First-principles data

compound	symmetry	system	method	result	experiment
trigonal TiSSe	P3m1, No. 156	-	LDA	density of electronic states g(E) within roughly 0.2 eV on either side of the Fermi level 0.270 states/eV per atom; ⟨v_F⟩ 3.711 10⁵ m/s	-
trigonal BaAlGeH	P3m1, No. 156	at 2 GPa	PET-MAD-S 1.6 (machine-learned potential)	mean atomic volume 20.7 Å³/atom	BaAlGeH (P3m1) at ambient pressure: volume 21.32 Å³/atom (300 K, diffraction)
antifluorite Rb2O	Fm-3m, No. 225	-	r2SCAN+rVV10	mean atomic volume 25.1 Å³/atom	volume 25.52 Å³/atom (diffraction)
rhombohedral Zr7B10N2	R-3m, No. 166	-	r2SCAN	net magnetization 0.00 Bohr magnetons per atom	-